r²SCAN gives L10 PdPt (remark: metallic, and in good metals electrons carry most of the heat) a κel at 300 K from the Wiedemann–Franz relation of 77 W/mK, a Pugh's ratio B/G of 3.60, a longitudinal speed of sound of 4.29 km s⁻¹, a speed of sound (transverse waves) of 1.93 km s⁻¹, an average acoustic velocity of 2.18 km s⁻¹, a Debye temperature (ΘD) of 262 K and a glass limit of κ_lat of 0.74 W/mK.
r²SCAN gives Mg2RhAl3 (R-3m) (remark: metallic, and in good metals electrons carry most of the heat) a κel at 300 K from the Wiedemann–Franz relation of 54 W/mK, a Pugh's ratio B/G of 1.48, a longitudinal speed of sound of 7.04 km s⁻¹, a speed of sound (transverse waves) of 4.20 km s⁻¹, an average acoustic velocity of 4.65 km s⁻¹, a Debye temperature (ΘD) of 542 K and a glass limit of κ_lat of 1.3 W/mK.
r²SCAN gives AuCd-type MoIr (300 K) (remark: metallic, and in good metals electrons carry most of the heat; the lattice part leaves out scattering by electrons, so may be too high) a κel at 300 K from the Wiedemann–Franz relation of 64 W/mK, a κ_lat (a axis) of 18 W/mK, a κL along b of 30 W/mK and a κL along c of 14 W/mK.
Experimentally, PtBi2 (Pa-3) has a Debye temperature of 199 K (cubic beta phase, single crystal, calorimetric, relaxation calorimetry). r2SCAN+rVV10 gives pyrite-type PtBi2 (Pa-3) (remark: metallic, and in good metals electrons carry most of the heat) a κe at 300 K (Wiedemann–Franz, r2SCAN) of 33 W/mK, a Pugh's ratio B/G of 2.80, a longitudinal speed of sound of 3.29 km s⁻¹, a speed of sound (transverse waves) of 1.62 km s⁻¹, an average acoustic velocity of 1.82 km s⁻¹, a Debye temperature (ΘD) of 184 K and a glass limit of κ_lat of 0.42 W/mK.
r²SCAN predicts that NiPt2Zn (Cmmm) (remark: metallic, and in good metals electrons carry most of the heat) has a κel at 300 K from the Wiedemann–Franz relation of 78 W/mK, a Pugh's ratio B/G of 2.55, a longitudinal speed of sound of 4.55 km s⁻¹, a speed of sound (transverse waves) of 2.31 km s⁻¹, an average acoustic velocity of 2.59 km s⁻¹, a Debye temperature (ΘD) of 323 K and a glass limit of κ_lat of 0.90 W/mK.
r²SCAN predicts that ZrReSi (P-62m) (remark: metallic, and in good metals electrons carry most of the heat) has a κel at 300 K from the Wiedemann–Franz relation of 16 W/mK, a Pugh's ratio B/G of 1.59, a longitudinal speed of sound of 6.21 km s⁻¹, a speed of sound (transverse waves) of 3.63 km s⁻¹, an average acoustic velocity of 4.03 km s⁻¹, a Debye temperature (ΘD) of 476 K and a glass limit of κ_lat of 1.2 W/mK.
r²SCAN gives SrCa2Al (P4/mmm) (remark: metallic, and in good metals electrons carry most of the heat) a κel at 300 K from the Wiedemann–Franz relation of 29 W/mK, a Pugh's ratio B/G of 1.46, a longitudinal speed of sound of 4.35 km s⁻¹, a speed of sound (transverse waves) of 2.61 km s⁻¹, an average acoustic velocity of 2.88 km s⁻¹, a Debye temperature (ΘD) of 258 K and a glass limit of κ_lat of 0.48 W/mK.
r²SCAN predicts that Sc2Ru3Al (Cmmm) (remark: metallic, and in good metals electrons carry most of the heat) has a κel at 300 K from the Wiedemann–Franz relation of 50 W/mK, a Pugh's ratio B/G of 2.48, a longitudinal speed of sound of 5.83 km s⁻¹, a speed of sound (transverse waves) of 2.99 km s⁻¹, an average acoustic velocity of 3.35 km s⁻¹, a Debye temperature (ΘD) of 402 K and a glass limit of κ_lat of 1.1 W/mK.
r²SCAN predicts that YPdIn (P-62m) (remark: metallic, and in good metals electrons carry most of the heat) has a κel at 300 K from the Wiedemann–Franz relation of 14 W/mK, a Pugh's ratio B/G of 3.42, a longitudinal speed of sound of 4.08 km s⁻¹, a speed of sound (transverse waves) of 1.87 km s⁻¹, an average acoustic velocity of 2.11 km s⁻¹, a Debye temperature (ΘD) of 225 K and a glass limit of κ_lat of 0.56 W/mK.
r²SCAN predicts that Zr3GaO (Cmcm) (remark: metallic, and in good metals electrons carry most of the heat) has a κel at 300 K from the Wiedemann–Franz relation of 18 W/mK, a Pugh's ratio B/G of 1.97, a longitudinal speed of sound of 6.03 km s⁻¹, a speed of sound (transverse waves) of 3.32 km s⁻¹, an average acoustic velocity of 3.70 km s⁻¹, a Debye temperature (ΘD) of 428 K and a glass limit of κ_lat of 1.1 W/mK.
r²SCAN predicts that CaAuZn2Sn (I4mm) (remark: metallic, and in good metals electrons carry most of the heat) has a κel at 300 K from the Wiedemann–Franz relation of 37 W/mK, a Pugh's ratio B/G of 4.37, a longitudinal speed of sound of 3.42 km s⁻¹, a speed of sound (transverse waves) of 1.43 km s⁻¹, an average acoustic velocity of 1.62 km s⁻¹, a Debye temperature (ΘD) of 174 K and a glass limit of κ_lat of 0.45 W/mK.
r2SCAN+rVV10 gives LaGeSb (Cmcm) (remark: metallic, and in good metals electrons carry most of the heat) a κe at 300 K (Wiedemann–Franz, r2SCAN) of 33 W/mK, a Pugh's ratio B/G of 1.57, a longitudinal speed of sound of 4.33 km s⁻¹, a speed of sound (transverse waves) of 2.54 km s⁻¹, an average acoustic velocity of 2.82 km s⁻¹, a Debye temperature (ΘD) of 279 K and a glass limit of κ_lat of 0.58 W/mK.
r²SCAN gives ordered ZrCuSiAs0.5P0.5 (P4mm) (remark: metallic, and in good metals electrons carry most of the heat) a κel at 300 K from the Wiedemann–Franz relation of 43 W/mK, a Pugh's ratio B/G of 1.56, a longitudinal speed of sound of 6.43 km s⁻¹, a speed of sound (transverse waves) of 3.78 km s⁻¹, an average acoustic velocity of 4.19 km s⁻¹, a Debye temperature (ΘD) of 498 K and a glass limit of κ_lat of 1.2 W/mK.
r²SCAN predicts that Sc2CoNiAl (Imm2) (remark: metallic, and in good metals electrons carry most of the heat) has a κel at 300 K from the Wiedemann–Franz relation of 30 W/mK, a Pugh's ratio B/G of 2.51, a longitudinal speed of sound of 6.13 km s⁻¹, a speed of sound (transverse waves) of 3.12 km s⁻¹, an average acoustic velocity of 3.50 km s⁻¹, a Debye temperature (ΘD) of 415 K and a glass limit of κ_lat of 1.1 W/mK.
r²SCAN predicts that AuAl (P21/m) (at 300 K) (remark: metallic, and in good metals electrons carry most of the heat; the lattice part leaves out scattering by electrons, so may be too high) has a PBEsol Wiedemann-Franz electronic thermal conductivity κel at 300 K of 69 W/mK, a κ_lat (a axis) of 3.6 W/mK, a κL along b of 2.0 W/mK and a κL along c of 2.0 W/mK.
r²SCAN gives YRh4CuGa2 (P4/mmm) (remark: metallic, and in good metals electrons carry most of the heat) a PBEsol Wiedemann-Franz electronic thermal conductivity κel at 300 K of 48 W/mK, a Pugh's ratio B/G of 2.62, a longitudinal speed of sound of 5.19 km s⁻¹, a speed of sound (transverse waves) of 2.61 km s⁻¹, an average acoustic velocity of 2.93 km s⁻¹, a Debye temperature (ΘD) of 356 K and a glass limit of κ_lat of 0.96 W/mK.